Within r2SCAN+rVV10, the monoclinic BSe (20-1) surface (space group C2/m) is found to have a surface energy of 0.14 J/m².
P-6m2 niobium nitride (10-10) grown on Fm-3m hafnium nitride (100) was studied in r2SCAN+rVV10, where its work of separation equals 2.53 J/m², its shortest distance across equals 2.16 Å and its contact potential equals 3.49 eV.
Within r2SCAN+rVV10+SOC, tetragonal SrGaAlS4 (space group P4/nbm) is found to have a mean electron effective mass of 0.39 electron masses.
Fr2OsO2F4 (space group C2/m) was studied in r2SCAN meta-GGA, where its field gradient Vzz (F) equals 16.1 ×10²¹ V/m² and its field gradient's asymmetry (F) equals 0.19.
Within r2SCAN+U+rVV10, Cs3TlMn2Cl8 (space group P-3m1) is found to have a distance to the next valence band of its spin of 0.29 eV.
tetragonal ordered ZnTe0.8Se0.2 (space group I-4) was studied in r2SCAN+rVV10, where its calculated band gap equals 1.79 eV.
rock salt YAs was studied in r2SCAN + spin-orbit coupling (remark: The undoped crystal's own electrons and holes change the coefficient by 10 μV/K or more up to 10²⁰ per cm³ at 300 K, up to 10²⁰ at 600 K and up to 10²¹ at 900 K, and the second set's often at heavier doping and lower temperature too. Those values, of which some even have their sign reversed, hang on the overlap, and on giving electrons and holes the same relaxation time. r2SCAN can close a real gap. HSE06 gives these bands no gap), where its undoped Seebeck coefficient (300 K) equals -10 μV/K, its undoped Seebeck coefficient (600 K) equals -18 μV/K and its undoped Seebeck coefficient (900 K) equals -23 μV/K.
V5S6 (space group P-31c) (at 600 K) was studied in r2SCAN meta-GGA, where its lattice thermal conductivity within one 100 nm grain (a) equals 3.1 W/(m K), its lattice thermal conductivity within one 100 nm grain (b) equals 3.1 W/(m K) and its lattice thermal conductivity within one 100 nm grain (c) equals 4.3 W/(m K).
Within r2SCAN meta-GGA, hexagonal CaCuBi (space group P63/mmc) is found to have a net magnetic moment of 0.00 μB per atom.
Within HSE06 hybrid DFT, tetragonal Ca2ZnPtN (space group P4/mmm) is found to have a lowest optical phonon at the zone centre (negative if imaginary) of 28.50 cm⁻¹.
BeO (space group P42/mnm) (-1% uniaxial strain along [110]) was studied in Tersoff (force field), where its lowest optical phonon at the zone centre (negative if imaginary) equals 201.9 cm⁻¹.
Within r2SCAN meta-GGA, gamma-UO3 (space group I41/amd) is found to have a density of 7.90 g/cm³, an energy above competing phases of 30 meV/atom and a cohesive energy of 6.70 eV/atom. Experimentally, UO3 (α) has a density of 8.39 g/cm³ (X-ray).
Within DD-RSH-CAM, antisite S on the Cd sublattice (S_Cd) in monoclinic Cd3Se2S (space group Cc) (site 4a at 0.02 0.42 0.01) is found to have a transition level above valence band (-1/-2) of 2.03 eV and a transition level below conduction band (-1/-2) of 0.17 eV.
Within DFT-LDA, the hexagonal CaCu2Al (10-10) surface (space group P63/mmc) (7.3 Å film) (remark: doubtful: it includes the strain energy of another functional's geometry) is found to have a surface energy of 1.70 J/m².
A vacancy on the O sublattice (V_O) in monoclinic Ba2LaTaO6 (space group P21/c) (site 4e at 0.2 0.0 0.27) was studied in r2SCAN with HSE06 band edges (remark: further charges may be stable), where its zero phonon line (hole capture at charge +1) equals 3.59 eV, its relaxation energy (hole capture at charge +1) equals 0.96 eV, its mean phonon energy (hole capture at charge +1) equals 48 meV, its lower bound on the Huang Rhys factor (hole capture at charge +1) equals 20.1, its classical barrier to nonradiative capture (hole capture at charge +1) equals 1.80 eV and its emission peak if radiative (hole capture at charge +1) equals 2.63 eV.
W (-0.75% uniaxial strain along [111]) was studied in EAM (force field), where its volume equals 15.4 Å³ per atom. As measured, unstrained W (Im-3m) has a volume of 15.85 Å³/atom (298 K, diffraction).
Within DD-RSH-CAM, as a correction to r2SCAN+rVV10, the monoclinic ZnWO4 (010) surface is found to have a surface ionisation energy by DD-RSH-CAM of 8.82 eV and a surface electron affinity by DD-RSH-CAM of 3.24 eV.
monoclinic BaWO4 (space group P21/c) was studied in r2SCAN meta-GGA, where its elastic constant (C46) equals -6.3 GPa.
CdZn2O3 (space group Cc) was studied in r2SCAN+rVV10, where its shear modulus equals 28 GPa and its Young's modulus equals 79 GPa.
monoclinic ordered NbPdSi0.75Ge0.25 (space group Pm) (-3.6% uniaxial strain along [010], other dimensions held) was studied in r2SCAN meta-GGA, where its density of states within about 0.4 eV of the Fermi level equals 0.509 states/eV per atom, its energy relative to the unstrained cell equals 18.25 meV/atom and its uniaxial stress, positive in tension equals -10.91 GPa.
Within GW (G0W0 from r2SCAN), cubic Zn2Ti3O8 is found to have a calculated band gap of 4.71 eV.
tetragonal RuZn (space group P4/nmm) was studied in r2SCAN meta-GGA, where its mean Bader basin volume (Ru) equals 14.8 Å³ and its mean Bader basin volume (Zn) equals 12.2 Å³.
Within r2SCAN meta-GGA, tetragonal Tl2Ba2GeSe5 (space group I4/m) is found to have a net magnetic moment of 0.00 μB per atom.
Within GLLB-SC, monoclinic NaMg2AlSeS3 (space group Cm) (+2% biaxial strain in the (010) plane) (remark: doubtful) is found to have a hole mass (harmonic mean over directions) of 2.108 m_e.